NbAuGa2 (P4/mmm, no. 123) by r2SCAN => calculated E_g 0.0 eV
La2MnTiO6 (P21/c) by HSE06 => calculated E_g 3.2 eV
ordered CuSn0.5Ge0.5O3 (Pmm2, no. 25) by HSEsol (remark: not the ground state) => calculated E_g 2.3 eV
Sn3P4 (R-3m, no. 166), (11-20) surface plane, 8.2 Å thick by AM05 => calculated E_g 0.0 eV
SrAg2S2 (I4/mmm, no. 139) by HSE06 => calculated E_g 1.5 eV
Li2CaSiO4 (I-42m, no. 121) by HSE06 => calculated E_g 7.2 eV
AlGeP (P3m1, no. 156), at the lattice parameters of AlSiP by HSE06 => calculated E_g 1.2 eV
Cu2Al7 (P-31m, no. 162) by MS2 => calculated E_g 0.0 eV
Ti5Ru3, (110)-oriented film, approx. thickness 9 Å, Mn instead of the outermost Ru by SOGGA => calculated E_g 0.0 eV
cubic SrTiO3 (Pm-3m, no. 221), +3% shear deformation between [001] and [110] by SOGGA11-X => calculated E_g 5.4 eV [expt.: unstrained SrTiO3 (Pm-3m): band gap = 3.2 eV (powder, photoelectrochemical photocurrent spectrum)]
MgIn8 (I4/mmm, no. 139) by r2SCAN => calculated E_g 0.0 eV
Al3P2As (Imm2, no. 44), 3 GPa by HSE06 => calculated E_g 2.1 eV
AlBAs2 (R3m, no. 160) by BEEF-vdW => calculated E_g 0.5 eV
NaBaHfSbO6 (F-43m) by HSE06 => calculated E_g 5.4 eV
Cs3RuCl6 (C2/m, no. 12) by HSE06 => calculated E_g 2.1 eV
Ta3Nb4 (I4/mmm) by WC => calculated E_g 0.0 eV
ScAlO3 (R32, no. 155) by r2SCAN => calculated E_g 5.0 eV
Ti2CdN (P6_3/mmc, no. 194) by r2SCAN => calculated E_g 0.0 eV
CoPtSn4 (P4/mmm) by r2SCAN => calculated E_g 0.0 eV
Bi8VSb7O32 (P-1, no. 2) by G0W0 with spin-orbit coupling => calculated E_g 3.0 eV
C11b Cr2Al (I4/mmm, no. 139), +1.6% (110) biaxial strain by HSE06 => calculated E_g 0.0 eV
Al2SiS (I-42d, no. 122), uniaxially strained by +2% along [100] by WC => calculated E_g 1.0 eV
K2PtO2 (Immm, no. 71) by r2SCAN => calculated E_g 2.1 eV
ordered Hf0.5Zr0.5SiO4 (I-4m2, no. 119) by PBEsol => calculated E_g 4.8 eV